Computed values

We ran r2SCAN meta-GGA on PdBi [P63/mmc] and found that its strongest Raman line is 87 cm-1.

When Bi2TeSe5 [P21/m] is calculated with r²SCAN+rVV10, the theoretical least direct gap is 0.34 eV.

When holes in the valence band of Sr4Hf3TiO12 [P-1] is calculated with HSE06 + spin-orbit coupling, the Seebeck coefficient at 300 K (doping 1e+18 per cm³) is 729 μV/K, the Seebeck coefficient at 300 K (doping 1e+19 per cm³) is 531 μV/K, the Seebeck coefficient at 300 K (doping 1e+20 per cm³) is 336 μV/K and the Seebeck coefficient at 300 K (doping 1e+21 per cm³) is 162 μV/K.

We ran AM05 on B2 AgMg [Pm-3m] and found that its volume is 17.8 Å³ per atom. Experiment gives it a volume of 16.85 Å³/atom (diffraction).

We ran r2SCAN meta-GGA on Ni8AlGe2 [C2/m] and found that its nearest neighbours (Ni–Ge) is 2.31 Å and its nearest neighbours (Ni–Al) is 2.43 Å.

When U2RuGa8 [P4/mmm] is calculated with r2SCAN meta-GGA, the interband ε2 (0.5 eV) is 47, the interband ε2 (0.75 eV) is 36, the interband ε2 (1 eV) is 43, the interband ε2 (1.25 eV) is 33, the interband ε2 (1.5 eV) is 28 and the interband ε2 (2 eV) is 23.

We ran r2SCAN meta-GGA on the (01-18) surface of Ta3C2 [R-3m] and found that its work function is 3.58 eV.

When La3Ga4Ge [I4/mcm] is calculated with r2SCAN meta-GGA, the electrons per atom (filled shells, La 5d) is 2.1, the band centre from the Fermi level (filled shells, La 5d) is -1.80 eV, the electrons per atom (filled shells, La 4f) is 0.1, the band centre from the Fermi level (filled shells, La 4f) is -1.09 eV, the electrons per atom (filled shells, Ga 4s) is 1.1 and the band centre from the Fermi level (filled shells, Ga 4s) is -5.87 eV.